Computed values

glassy Se-Te-Sb-Ge (24 at.% Te, 23 at.% Sb and 7 at.% Ge, balance Se) / r2SCAN with HSE06's shift (remark: a learned potential made the glass; this method failed a lab check: Tauc gap, between like materials) / calculated Tauc-plot optical bandgap 0.986 eV
Sc2VPO8 (I-4m2), at 1.5 GPa / DD-r2SCANH / calculated band gap 5.37 eV [observed: ScV0.5P0.5O4 (alloy, I41/amd) at ambient pressure: band gap = 3.46 eV (295 K, diffuse reflectance)]
Mg7AgSi4 (Cm), middle pair / HSEsol / DOS within ~0.4 eV of E_F 0.236 states/eV per atom
La-Bi compound La2Bi (I4/mmm) / r2SCAN+rVV10 / enthalpy of formation -0.93 eV per atom
yttrium tin selenide Y6SnSe5 (C2/m) / r2SCAN+rVV10 / ρ × λ (worst axis) 19.7 ×10⁻¹⁶ Ω m²
yttrium titanium nitride YTi2N3 (P-3m1) / PBEsol / enthalpy of formation -1.81 eV per atom
BaLaO2I (P21/m) / r2SCAN+rVV10 / average QTAIM atomic volume of Ba 27.5 Å^3 / average QTAIM atomic volume of La 22.0 Å^3 / average QTAIM atomic volume of O 17.0 Å^3 / average QTAIM atomic volume of I 53.9 Å^3
V2SbO6 (P42nm) / r2SCAN+U / n-type DOS effective mass 16 m₀ / electron effective density of states (Nc) at 300 K 1.6e+21 cm⁻³ / energy separation to the next conduction band of the same spin 0.19 eV / hole eff. mass 2.6 m₀ / hole DOS mass m_dh 3.3 m₀ / effective density of states at the valence band edge at 300 K 1.5e+20 cm⁻³
C4H4O4 (P21/c) / r2SCAN+rVV10 / hole mass along the b-axis 1.3 m₀ / hole effective mass at 2° from [101] 1.5 m₀ / hole effective mass along [10−1] 49 m₀
LuB6O9(OH)3 (R3c) / r2SCAN / H quadrupolar coupling magnitude 0.251 MHz / frequency of the uppermost H NQR line 0.196 MHz
LaVSi3 (P63/mmc) / r2SCAN / average La Bader charge 1.48 e / average V Bader charge 0.84 e / average Si Bader charge -0.77 e
potassium lithium yttrium selenide KLiY2Se4 (Cmcm) / r2SCAN+rVV10 / K-site V_zz 0.88 ×10²¹ V/m² / η_Q(K) 0.00 / K quadrupolar coupling magnitude 1.29 MHz / frequency of the uppermost K NQR line 0.645 MHz / Li-site V_zz -0.064 ×10²¹ V/m² / η_Q(Li) 0.83
ruthenium hafnium silicide Ru2HfSi (Fm-3m), at 600 K / r2SCAN / median free path ℓ of the phonons that carry heat 12 nm / median speed of heat-carrying phonons 2.4 km s⁻¹ / median τ_ph (heat carriers) 4.9 ps
Cu2CdGeSeS3 (Cm), In at the Cd position, in the growth that favours it most / r2SCAN with HSE06 band edges / formation energy with the Fermi level at midgap 0.38 eV
Ti-Ta-Zn compound Ti2Ta2Zn (Fmmm) / r2SCAN / average spin moment m_s per Ti site including the moments it induces 0.78 μ_B
BaSr2TiSn2O9 (P3m1) / r2SCAN / enthalpy of formation -2.78 eV per atom